DFT results

crystal & measured & functional & mass renormalisation factor within DMFT & DMFT electronic specific heat coefficient per formula unit [mJ/(mol K²)] & largest instantaneous local magnetic moment along one axis from DMFT [μB] & maximum persistent local magnetic moment along one axis in the paramagnetic state (DMFT) [μB] & energy gap from paramagnetic DMFT [eV] \\
\hline
rutile RuO2 & Sommerfeld coefficient 5.13 mJ/(mol K²) (from 1.1 to 10 K, from the heat capacity, on a single crystal), band gap 0 eV (a metal, no gap) & PBEsol+DMFT at 600 K, paramagnetic & 1.7 & 14.6 & 1.68 & 0.7 & 0.0 \\